First-principles data

BaMo$_{3}$S$_{3}$ [P6$_{3}$/m]; r²SCAN, with independent particles; optical constant k of the film at 193 nm 2.24; film refractive index at 193 nm 1.77
Pr$_{3}$InO [Pm$\bar{3}$m]; r2SCAN meta-GGA; cell volume per atom 25.3 Å^3/atom [measured: volume 24.73 Å³/atom (120 K, diffraction)]
GeSe$_{2}$ [I$\bar{4}$2d], biaxially strained by -1.5% in the (110) plane; DFT-LDA (remark: doubtful: it relaxed to a cell whose proportions differ from the given one's by over 8%); cell volume per atom 24.9 Å^3/atom
β-Si3N4 [P63/m], O on N's site next to a vacancy of N; r2SCAN meta-GGA (remark: O_N–v_N(+4) may not be converged; at or just beyond a band edge in HSE06); transition level ε(4+/2+) measured from the VBM -0.69 eV
AuAlTe$_{2}$ [Pccm]; r²SCAN + spin-orbit coupling; intrinsic a-axis conductivity per unit relaxation time (σ$_{a}$/τ) at T = 600 K 6.2e-05 ×10¹⁸ per Ω m s; intrinsic a-axis conductivity per unit relaxation time (σ$_{a}$/τ) at T = 900 K 0.0036 ×10¹⁸ per Ω m s; intrinsic b-axis conductivity normalised by the relaxation time τ at 600 K 8e-05 ×10¹⁸ per Ω m s; intrinsic b-axis conductivity normalised by the relaxation time τ at 900 K 0.0049 ×10¹⁸ per Ω m s; σ$_{c}$/τ (undoped, 600 K) 0.00013 ×10¹⁸ per Ω m s; σ$_{c}$/τ (undoped, 900 K) 0.0077 ×10¹⁸ per Ω m s
Ta2PdS6 [C2/m]; r²SCAN + spin-orbit coupling (remark: The undoped crystal's own electrons and holes change the coefficient by 10 μV/K or more up to 10²⁰ per cm³ at 300 K, up to 10²⁰ at 600 K and up to 10²⁰ at 900 K, and the second set's often at heavier doping and lower temperature too. Those values, of which some even have their sign reversed, hang on the overlap, and on giving electrons and holes the same relaxation time. r2SCAN can close a real gap. HSE06 gives these bands a gap of 0.32 eV); S (undoped, 300 K) -21 μV K⁻¹; S (undoped, 600 K) -9 μV K⁻¹; S (undoped, 900 K) -7 μV K⁻¹
Sr2TaN3 [C2/c], S on N's site, site 8f at 0.17 0.34 0.37; r²SCAN with HSE06 band edges; zero-phonon transition energy for hole capture by the q = 0 defect 2.50 eV; structural relaxation energy after a defect of charge 0 captures a hole 0.81 eV; avg. phonon energy (h⁺ capture at q = 0) 48 meV; lower bound on the electron–phonon coupling strength (Huang–Rhys S) for hole capture at defect charge 0 16.8; peak emission energy E$_{em}$ for hole capture at charge 0 (if radiative) 1.69 eV
BaLaScZrO$_{6}$ [Pc]; r²SCAN, of the electrons alone, at long wavelengths; birefringence 0.022; n 2.137
ScTi$_{3}$N$_{4}$ [Cmmm]; r2SCAN meta-GGA; modulus of rigidity 194 GPa; E 471 GPa
Ag$_{2}$CdSnTe$_{2}$Se$_{2}$ [Fmm2]; r²SCAN + spin-orbit coupling (remark: The undoped crystal's own electrons and holes change the coefficient by 10 μV/K or more up to 10¹⁹ per cm³ at 300 K, up to 10²⁰ at 600 K and up to 10²⁰ at 900 K, and the second set's often at heavier doping and lower temperature too. Those values, of which some even have their sign reversed, hang on the gap, and on giving electrons and holes the same relaxation time. r2SCAN usually makes a gap too narrow. HSE06 gives these bands a gap of 0.35 eV); intrinsic a-axis conductivity per unit relaxation time (σ$_{a}$/τ) at T = 300 K 0.77 ×10¹⁸ per Ω m s; intrinsic a-axis conductivity per unit relaxation time (σ$_{a}$/τ) at T = 600 K 2.3 ×10¹⁸ per Ω m s; intrinsic a-axis conductivity per unit relaxation time (σ$_{a}$/τ) at T = 900 K 4.8 ×10¹⁸ per Ω m s; intrinsic b-axis conductivity normalised by the relaxation time τ at 300 K 0.35 ×10¹⁸ per Ω m s; intrinsic b-axis conductivity normalised by the relaxation time τ at 600 K 1.2 ×10¹⁸ per Ω m s; intrinsic b-axis conductivity normalised by the relaxation time τ at 900 K 2.4 ×10¹⁸ per Ω m s
HfZrPtS$_{6}$ [P3m1], biaxially strained by +2.25% in the (0001) plane; rVV10 (remark: without LO-TO splitting); highest Γ-point phonon frequency 318 cm-1
Ti$_{2}$VIn [P4/mmm]; r2SCAN meta-GGA; modulus of rigidity 46 GPa
Zr$_{4}$Mn$_{6}$InGa [P$\bar{3}$m1]; r2SCAN meta-GGA; magnetic moment 0.00 μB per atom
C$_{12}$H$_{12}$CdCl$_{2}$N$_{2}$O$_{2}$ [P$\bar{1}$], H-site vacancy, Wyckoff position 2i (0.08, 0.91, 0.7); HSE06 hybrid DFT; transition level ε(+/0) measured from the VBM 2.50 eV; transition level ε(+/0) measured down from the CBM 1.14 eV; transition level ε(0/-) measured from the VBM 2.58 eV; transition level ε(0/-) measured down from the CBM 1.07 eV
LaSc$_{2}$Cu [P4/mmm]; r2SCAN meta-GGA; avg. Bader charge (La) -0.22 e; avg. Bader charge (Sc) 1.10 e; avg. Bader charge (Cu) -1.99 e
NaSnH [P2$_{1}$/m]; PET-OMat-S (machine-learned potential); cell volume per atom 22.2 Å^3/atom
RaAg$_{2}$SiSe$_{4}$ [I222]; r2SCAN meta-GGA; m$_{h}$* (harmonic average over directions) 0.390 mₑ
CaMg [Pm$\bar{3}$m]; DFT (PBEsol); formation energy per atom -0.09 eV per atom
Y5AlTe4 [I4/m]; r²SCAN+rVV10; formation energy per atom -1.37 eV per atom
hexagonal La2O3 [P-3m1], Ge on La's site next to Y on La's site; r2SCAN meta-GGA (remark: Ge_La–Y_La(-1) has rearranged away from the named sites; the host may rearrange around Ge_La–Y_La(-1)); metastable transition level ε(0/-) measured from the VBM 2.10 eV; metastable transition level ε(-/2-) measured from the VBM 4.10 eV
Ba2LaRuO6 [C2/m]; HSE06 hybrid DFT; computed band gap 2.42 eV
Ag$_{3}$AuZn [C2/m]; r2SCAN meta-GGA; bulk modulus K 111 GPa
Sr$_{5}$Ga$_{6}$O$_{14}$ [P2$_{1}$/c]; HSE06 hybrid DFT; computed direct gap E$_{g}$^dir 4.76 eV; computed E$_{g}$^SOC 4.76 eV; density ρ 4.90 g/cc; formation energy with respect to competing phases 10 meV per atom
LiBC [P$\bar{6}$m2], NM calculation; r2SCAN meta-GGA; computed band gap 0.00 eV
Hf2TiNi2Pd2As4 [Pm]; r2SCAN meta-GGA; formation energy per atom -0.80 eV per atom
SiTe [C2]; r²SCAN+rVV10; second-order elastic constant C$_{44}$ 2.8 GPa; second-order elastic constant C$_{55}$ 14.2 GPa; second-order elastic constant C$_{66}$ 4.4 GPa; second-order elastic constant C$_{15}$ -3.2 GPa; second-order elastic constant C$_{25}$ 1.1 GPa; second-order elastic constant C$_{35}$ 1.0 GPa
Zr$_{6}$NbAu [I4/mmm]; r2SCAN meta-GGA; product of resistivity and electron mean free path along the least favourable axis 18.9 ×10⁻¹⁶ Ω m²
Mo$_{2}$Cr$_{4}$Ge$_{3}$C$_{3}$ [C2/c]; r2SCAN meta-GGA; mean Bader basin volume V$_{Bader}$ of Mo 12.8 Å^3; mean Bader basin volume V$_{Bader}$ of Cr 9.6 Å^3; mean Bader basin volume V$_{Bader}$ of Ge 18.0 Å^3; mean Bader basin volume V$_{Bader}$ of C 10.2 Å^3
Ag4HgGe2S7 [Cc], La on Hg's site, in the growth that favours it most; r²SCAN with HSE06 band edges; energy of formation for net charge +1 with the electron chemical potential at the VBM 0.07 eV; energy of formation for net charge -1 with the electron chemical potential at the VBM 2.97 eV
SrRuTaO6 [P312], (11-22) surface, ending in O over SrRuTaO4; r2SCAN meta-GGA; surface energy γ 0.85 J m-2
tetragonal CaWO$_{4}$, Li-on-Ca substitution; r²SCAN with HSE06 band edges; ZPL of the conduction-band-to-defect transition (initial charge state 0) 4.69 eV; structural relaxation energy after a defect of charge 0 captures an electron 1.13 eV; average vibrational quantum for electron capture by a centre of charge 0 64 meV; lower limit of the Huang-Rhys parameter for electron capture at q = 0 17.6; classical activation energy for non-radiative electron capture by a centre of charge 0 2.80 eV; emission maximum assuming radiative electron capture by a center of charge 0 3.56 eV
MgNi$_{2}$Te$_{3}$ [P6$_{3}$22], biaxially strained by -0.8% in the (0001) plane; HISS; density of electronic states g(E) within roughly 0.4 eV on either side of the Fermi level 0.389 states/eV per atom; strain energy 0.979 meV per atom; mean in-plane normal stress in the tension-positive convention -0.927 GPa